Computed values

Substitutional Cl on the O site in CH10AlFN2O6P2 (Cmcm) (Wyckoff position 8g (0.17, 0.61, 0.25)) was studied in r²SCAN+rVV10 with HSE06 band edges, where its zero phonon line (hole capture at charge -1) equals 4.22 eV, its relaxation energy (hole capture at charge -1) equals 1.57 eV, its emission peak if radiative (hole capture at charge -1) equals 2.65 eV and its emission width at 300 K (hole capture at charge -1) equals 0.90 eV.
Within r²SCAN+rVV10, LaRb2S4Th (P2/m) is found to have a states at the Fermi level per eV per atom of its element (La 5d) of 1.20, a states at the Fermi level per eV per atom of its element (La 4f) of 0.15, a states at the Fermi level per eV per atom of its element (Th 6d) of 1.52, a states at the Fermi level per eV per atom of its element (Th 5f) of 0.41 and a states at the Fermi level per eV per atom of its element (S 3p) of 0.095.
AuHfIn (F-43m) was studied in PBEsol, where its mean electron effective mass equals 0.30 m_e.
Li2C2 (lithium carbide) (Immm) was studied in r²SCAN, where its bulk modulus equals 44 GPa. Experiment gives it a bulk modulus of 39 GPa (powder, synchrotron XRD in a diamond anvil cell).
P2Se6Si (R3) was studied in r²SCAN+rVV10 and r²SCAN, where its strongest Raman line equals 210 cm-1, its strongest Raman line percent of area equals 54, its strongest Raman line efficiency equals 11000 ×10⁻⁹ per cm per sr, its total Raman efficiency equals 20000 ×10⁻⁹ per cm per sr and its mean electronic permittivity equals 8.33.
Within r²SCAN+rVV10, Ca6PdBi2 (P-62m) is found to have a calculated band gap with spin-orbit coupling of 0.00 eV.
Within r²SCAN+rVV10, S4SeSr5 (C2/m) (300 K) is found to have a cubic forces at classical thermal displacements percent of harmonic of 17, a four phonon percent of heat carrying phonons scattering of 7 and a tunnelling percent of conductivity of 2.
ZrAs2 (zirconium diarsenide) (Pnma) was studied in r²SCAN, where its elastic constant (C11) equals 212 GPa, its elastic constant (C12) equals 75.7 GPa, its elastic constant (C13) equals 63.6 GPa, its elastic constant (C22) equals 205 GPa, its elastic constant (C23) equals 66.5 GPa and its elastic constant (C33) equals 226 GPa.
Within HSE06 + SOC, CB electrons in AgBaF6In (P312) is found to have a Seebeck coefficient at 600 K (doping 1e+18 per cm³) of -514 μV/K, a Seebeck coefficient at 600 K (doping 1e+19 per cm³) of -317 μV/K and a Seebeck coefficient at 600 K (doping 1e+20 per cm³) of -139 μV/K.
Within r²SCAN with HSE06 band edges, BP(001) with a Sc overlayer (remark: this method failed a lab check: a barrier's change between two contacts on one III–V crystal; this method failed a lab check: a barrier's change between two nitrides or other such compounds on Si or Ge) is found to have an electron barrier of 1.00 eV and a hole barrier of 0.95 eV.
Cu (copper) was studied in r²SCAN, where its bulk modulus equals 164 GPa. Experimentally, it has a bulk modulus of 133 GPa (typical textbook value).
Within HSE06 + SOC, hole carriers in Ag2GaInSe2Te2 (C2) is found to have a Seebeck coefficient at 600 K (doping 1e+18 per cm³) of 580 μV/K, a Seebeck coefficient at 600 K (doping 1e+19 per cm³) of 384 μV/K, a Seebeck coefficient at 600 K (doping 1e+20 per cm³) of 205 μV/K and a Seebeck coefficient at 600 K (doping 1e+21 per cm³) of 77 μV/K.